Simulation summary

According to HSE, PtCoSr3O6 [C2/c] has an electronic contribution to the dielectric constant of 4.19, a refraction index of 2.05, a double refraction of 0.141, a sub-bandgap reflectance of 0.118 and an electronic polarizability of 18.4 Å³ per formula unit.
At the r²SCAN level, MoBiO4F [C2/m] shows an electronic contribution to the dielectric constant of 3.70, a phonon contribution to the static permittivity of 14.9, a refraction index of 1.92, a double refraction of 0.086, a sub-bandgap reflectance of 0.100 and an electronic polarizability of 14.0 Å³ per formula unit.
At the HSE level, WCr2Ba3O9 [P6_3/mmc] shows an electronic contribution to the dielectric constant of 4.76, a refraction index of 2.18, a double refraction of 0.059, a sub-bandgap reflectance of 0.138 and an electronic polarizability of 26.3 Å³ per formula unit.
At the r²SCAN level, MoLuO4Br [P-1] shows an electronic contribution to the dielectric constant of 3.87, a phonon contribution to the static permittivity of 6.15, a refraction index of 1.97, a double refraction of 0.090, a sub-bandgap reflectance of 0.106 and an electronic polarizability of 14.0 Å³ per formula unit.
At the HSE level, MnAl2TeO8 [Cmmm] shows an electronic contribution to the dielectric constant of 4.45, a refraction index of 2.11, a double refraction of 0.307, a sub-bandgap reflectance of 0.127 and an electronic polarizability of 14.7 Å³ per formula unit.
According to HSE, strontium tetraphosphate [P-1] has an electronic contribution to the dielectric constant of 2.57, a refraction index of 1.60, a double refraction of 0.023, a sub-bandgap reflectance of 0.053 and an electronic polarizability of 22.1 Å³ per formula unit.
Experiment gives Ca2SiO4 (Pnma) a refractive index of 1.646 (γ, single crystal, at 589 nm, middle principal value) and a size of the birefringence of 0.012 (γ). According to HSE, α′H-Ca2SiO4 [Pnma] has an electronic contribution to the dielectric constant of 2.88, a refraction index of 1.70, a double refraction of 0.006, a sub-bandgap reflectance of 0.067 and an electronic polarizability of 8.36 Å³ per formula unit.
At the HSE level, CuCaO2 [Cmmm] shows an electronic contribution to the dielectric constant of 4.62, a refraction index of 2.15, a double refraction of 0.378, a sub-bandgap reflectance of 0.133 and an electronic polarizability of 6.12 Å³ per formula unit.
At the HSE level, Fe2GeO5 [P-1] shows an electronic contribution to the dielectric constant of 4.49, a refraction index of 2.12, a double refraction of 0.105, a sub-bandgap reflectance of 0.129 and an electronic polarizability of 11.4 Å³ per formula unit.
At the r2SCAN+U and HSE06 level, MnCuF6 [R-3] shows an electronic contribution to the dielectric constant of 2.96, a phonon contribution to the static permittivity of 2.96, a refraction index of 1.72, a double refraction of 0.036, a sub-bandgap reflectance of 0.070 and an electronic polarizability of 8.69 Å³ per formula unit.
At the HSE level, HoNaSe2 [R-3m] shows an electronic contribution to the dielectric constant of 5.35, a refraction index of 2.31, a double refraction of 0.271, a sub-bandgap reflectance of 0.157 and an electronic polarizability of 14.0 Å³ per formula unit.
According to r2SCAN and HSE06, AgBa2F8 [Immm] has an electronic contribution to the dielectric constant of 2.87, a phonon contribution to the static permittivity of 4.98, a refraction index of 1.69, a double refraction of 0.318, a sub-bandgap reflectance of 0.066 and an electronic polarizability of 15.5 Å³ per formula unit.
At the HSE level, Mn2CrSbO6 [P21/c] shows an electronic contribution to the dielectric constant of 4.46, a refraction index of 2.11, a double refraction of 0.006, a sub-bandgap reflectance of 0.128 and an electronic polarizability of 13.6 Å³ per formula unit.
At the r2SCAN and r2SCAN+rVV10 level, beta-potassium bismuth sulfide shows an electronic contribution to the dielectric constant of 6.95, a phonon contribution to the static permittivity of 34.1, a refraction index of 2.64, a double refraction of 0.756, a sub-bandgap reflectance of 0.202 and an electronic polarizability of 17.0 Å³ per formula unit.
When CuWO4 (P-1) is measured, the electronic permittivity is 4.5 (along c, fit to index dispersion from interference fringes). At the PBEsol+U level, monoclinic wolframite-type CuWO4 [P2/c] shows an electronic contribution to the dielectric constant of 6.14, a phonon contribution to the static permittivity of 10.8, a refraction index of 2.48, a double refraction of 0.197, a sub-bandgap reflectance of 0.181 and an electronic polarizability of 9.85 Å³ per formula unit.
At the r²SCAN level, PZT 75/25 [I4mm] (remark: has imaginary modes) shows an electronic contribution to the dielectric constant of 5.67, a refraction index of 2.38, a double refraction of 0.061, a sub-bandgap reflectance of 0.167, an electronic polarizability of 41.3 Å³ per formula unit and a max. polar LO freq. of 835 cm⁻¹.